{"compound": "rock-salt potassium bromide", "method": "PBE+D3", "lattice parameter a [Å]": 6.565, "expt.": "a = 6.598 Å (fcc, 298 K)"}
{"compound": "Ba4Pd4Te3Se", "space_group": "Imm2", "system": "+1% biaxial strain in the (010) plane", "method": "r²SCAN", "lattice parameter a [Å]": 4.726, "lattice parameter b [Å]": 17.89, "length of lattice vector c [Å]": 8.190, "ρ [g/cm^3]": 6.892, "average nearest-neighbor distance [Å]": 2.954, "d_min(Te–first shell) [Å]": 2.730}
{"compound": "Pd20Te7", "space_group": "R-3, #148", "method": "r²SCAN", "lattice parameter a [Å]": 11.94, "length of lattice vector c [Å]": 11.28, "expt.": "a = 11.797, c = 11.172 Å (rhombohedral, Pd20Sb7 type)"}
{"compound": "Ga4InNAs4", "space_group": "R3m, #160", "method": "r²SCAN", "lattice parameter a [Å]": 3.918, "length of lattice vector c [Å]": 47.84, "ρ [g/cm^3]": 5.541, "average nearest-neighbor distance [Å]": 2.316}
{"compound": "α-tetraphosphorus trisulfide", "method": "rev-vdW-DF2", "lattice parameter a [Å]": 10.420, "lattice parameter b [Å]": 9.530, "length of lattice vector c [Å]": 13.588, "expt.": "a = 10.456, b = 9.548, c = 13.625 Å (diffraction, on the paper's own axes)"}
{"compound": "calcite calcium carbonate", "method": "BLYP", "lattice parameter a [Å]": 5.076, "length of lattice vector c [Å]": 17.415, "expt.": "a = 4.99, c = 17.002 Å (trigonal)"}
{"compound": "CdMgTe2", "space_group": "R3m, #160", "method": "r²SCAN", "lattice parameter a [Å]": 4.608, "length of lattice vector c [Å]": 45.05}
{"compound": "orthorhombic silicon(IV) selenide", "method": "BEEF-vdW", "lattice parameter a [Å]": 6.137, "lattice parameter b [Å]": 10.909, "length of lattice vector c [Å]": 5.928, "expt.": "a = 5.998, b = 9.669, c = 5.851 Å (diffraction, on the paper's own axes)"}
{"compound": "In4As2NP", "space_group": "Cm, #8", "system": "under 1 GPa pressure", "method": "r²SCAN", "lattice parameter a [Å]": 15.00, "lattice parameter b [Å]": 4.071, "length of lattice vector c [Å]": 7.031, "ρ [g/cm^3]": 5.707, "average nearest-neighbor distance [Å]": 2.383, "d_min(In–first shell) [Å]": 2.220}
{"compound": "AlIn3Ca", "space_group": "I4mm, #107", "system": "under 2 GPa pressure", "method": "r²SCAN", "lattice parameter a [Å]": 4.657, "length of lattice vector c [Å]": 11.62, "ρ [g/cm^3]": 5.424, "average nearest-neighbor distance [Å]": 2.840, "avg. 1NN shell distance (In site) [Å]": 2.838}
{"compound": "NaCl-type scandium monosulphide", "system": "substitutional niobium on the scandium site (NbSc), site fraction 1/16", "method": "r²SCAN", "lattice parameter a [Å]": 5.199, "average distance from the dopant site to its 6 nearest neighbors [Å]": 2.600, "change in cell volume per atom [%]": -0.623}
{"compound": "Ta4Te7S", "space_group": "Pm, #6", "system": "(001) biaxial strain, ε = +4.5%", "method": "r²SCAN+D3(BJ)", "lattice parameter a [Å]": 6.578, "lattice parameter b [Å]": 3.803, "length of lattice vector c [Å]": 13.38, "ρ [g/cm^3]": 8.295, "average nearest-neighbor distance [Å]": 2.730, "d_min(Ta–first shell) [Å]": 2.460}
{"compound": "Ga2BaGe2O8", "space_group": "P21/c, #14", "method": "revPBE", "lattice parameter a [Å]": 8.951, "lattice parameter b [Å]": 10.160, "length of lattice vector c [Å]": 9.620, "β angle [deg]": 90.37}
{"compound": "2H-tungsten(IV) selenide", "system": "substitutional lithium on the tungsten site (LiW), site fraction 1/18", "method": "r²SCAN+D3(BJ)", "lattice parameter a [Å]": 3.316, "length of lattice vector c [Å]": 12.98, "average distance from the dopant site to its 6 nearest neighbors [Å]": 2.582, "change in cell volume per atom [%]": 0.475}
{"compound": "GaRhZr", "space_group": "P-62m, #189", "method": "r²SCAN", "remark": "doubtful: the k-mesh, or the interpolation on it, may be too coarse", "lattice parameter a [Å]": 7.255, "length of lattice vector c [Å]": 3.330, "expt.": "a = 7.214, c = 3.367 Å (X-ray diffraction)"}
{"compound": "Sc2CS", "space_group": "R3m, #160", "method": "r²SCAN", "lattice parameter a [Å]": 3.430, "length of lattice vector c [Å]": 18.22, "ρ [g/cm^3]": 3.595, "average nearest-neighbor distance [Å]": 2.413, "d_min(Sc–first shell) [Å]": 2.321, "maximum first-shell bond length around scandium [Å]": 2.351}
{"compound": "RhAcH6", "space_group": "R-3m, #166", "system": "(0001) biaxial strain, ε = -3%", "method": "HSE", "lattice parameter a [Å]": 4.644, "length of lattice vector c [Å]": 12.36, "ρ [g/cm^3]": 7.248, "average nearest-neighbor distance [Å]": 1.756, "d_min(Rh–first shell) [Å]": 1.636, "maximum first-shell bond length around rhodium [Å]": 1.636}
{"compound": "InPt5", "space_group": "P-62m, #189", "system": "(0001) biaxial strain, ε = -0.8%", "method": "r²SCAN", "lattice parameter a [Å]": 4.838, "length of lattice vector c [Å]": 4.699, "ρ [g/cm^3]": 19.00, "average nearest-neighbor distance [Å]": 2.772, "d_min(Pt–first shell) [Å]": 2.750, "maximum first-shell bond length around platinum [Å]": 2.882}
{"compound": "NiSbS", "space_group": "P213", "system": "Ge substituting for Sb, 1 in 8", "method": "r²SCAN", "lattice parameter a [Å]": 5.895, "average distance from the dopant site to its 4 nearest neighbors [Å]": 2.453, "change in cell volume per atom [%]": -1.802}
{"compound": "Nb5Ba2O9", "space_group": "P4/mmm, #123", "system": "(001) biaxial strain, ε = +1%", "method": "r²SCAN", "lattice parameter a [Å]": 4.221, "length of lattice vector c [Å]": 12.17, "ρ [g/cm^3]": 6.764, "average nearest-neighbor distance [Å]": 2.174, "d_min(Ba–first shell) [Å]": 2.855, "maximum first-shell bond length around barium [Å]": 2.986, "expt.": "unstrained Nb5Ba2O9 (P4/mmm): a = 4.172, c = 12.24 Å (X-ray diffraction)"}
{"compound": "Ni3Sn-type InTi3", "method": "r²SCAN", "lattice parameter a [Å]": 5.903, "length of lattice vector c [Å]": 4.775, "expt.": "a = 5.92 Å (D0_19 (Ni3Sn type), 298 K, X-ray diffraction)"}
{"compound": "CoK5SeO2", "space_group": "P4/mmm, #123", "system": "substitutional arsenic on the selenium site (AsSe), site fraction 1/4", "method": "r²SCAN", "lattice parameter a [Å]": 5.322, "length of lattice vector c [Å]": 8.781, "average distance from the dopant site to its 12 nearest neighbors [Å]": 3.527, "change in cell volume per atom [%]": 1.595}
{"compound": "Ni17Si", "space_group": "P-6m2, #187", "system": "widely separated impurity pair", "method": "GGA-PBEsol", "lattice parameter a [Å]": 7.338, "length of lattice vector c [Å]": 8.022, "shortest Si···Si pair distance d_min [Å]": 4.011}
{"compound": "Sc4Fe", "space_group": "I4/m", "system": "+1.5% uniaxial strain along [001]", "method": "r²SCAN", "lattice parameter a [Å]": 8.078, "length of lattice vector c [Å]": 3.242, "ρ [g/cm^3]": 3.700, "average nearest-neighbor distance [Å]": 2.697, "d_min(Fe–first shell) [Å]": 2.697, "maximum first-shell bond length around iron [Å]": 2.697}
{"compound": "Sc2Ba2O5", "space_group": "P4/mmm, #123", "system": "under 9 GPa pressure", "method": "HSE", "lattice parameter a [Å]": 4.061, "length of lattice vector c [Å]": 7.956, "ρ [g/cm^3]": 5.626, "average nearest-neighbor distance [Å]": 2.172, "d_min(Ba–first shell) [Å]": 2.674, "maximum first-shell bond length around barium [Å]": 3.022}
{"compound": "TaCo2", "space_group": "P-1", "method": "GGA-PBEsol", "lattice parameter a [Å]": 3.731, "lattice parameter b [Å]": 4.432, "length of lattice vector c [Å]": 5.106, "ρ [g/cm^3]": 13.38, "average nearest-neighbor distance [Å]": 2.508, "average nearest-neighbor distance around Co (CN = 12) [Å]": 2.593, "expt.": "TaCo2 (α, MgZn2 type, P63/mmc): density 12.73 g/cm³ (X-ray density, X-ray diffraction)"}
{"compound": "Pd2Ti2GeSi", "space_group": "R3m, #160", "method": "r²SCAN", "lattice parameter a [Å]": 4.157, "length of lattice vector c [Å]": 40.76, "ρ [g/cm^3]": 6.686, "average nearest-neighbor distance [Å]": 2.532, "d_min(Pd–first shell) [Å]": 2.509, "maximum first-shell bond length around palladium [Å]": 2.589}
{"compound": "Ni2Co2Ti3ZrGe4", "space_group": "Pm, #6", "system": "under 6 GPa pressure", "method": "r²SCAN", "lattice parameter a [Å]": 6.241, "lattice parameter b [Å]": 3.730, "length of lattice vector c [Å]": 7.037, "ρ [g/cm^3]": 7.710, "average nearest-neighbor distance [Å]": 2.424, "d_min(Ge–first shell) [Å]": 2.318}
{"compound": "Sc2HfInC", "space_group": "P4/mmm", "system": "+1% uniaxial strain along [110]", "method": "r²SCAN", "lattice parameter a [Å]": 4.541, "length of lattice vector c [Å]": 4.506, "ρ [g/cm^3]": 7.065, "average nearest-neighbor distance [Å]": 2.448, "d_min(In–first shell) [Å]": 3.191, "maximum first-shell bond length around indium [Å]": 3.230}
{"compound": "stannite-type ZnCu2GeTe4", "method": "r²SCAN", "lattice parameter a [Å]": 6.034, "length of lattice vector c [Å]": 11.96, "expt.": "a = 5.977, c = 11.883 Å (stannite, 300 K)"}
{"compound": "Y3PS2", "space_group": "P-3m1, #164", "method": "r²SCAN", "lattice parameter a [Å]": 3.946, "length of lattice vector c [Å]": 9.658}
{"compound": "ilmenite-type VCuO3", "space_group": "R-3, #148", "method": "HSE", "lattice parameter a [Å]": 4.937, "length of lattice vector c [Å]": 14.50, "ρ [g/cm^3]": 5.289, "average nearest-neighbor distance [Å]": 1.804}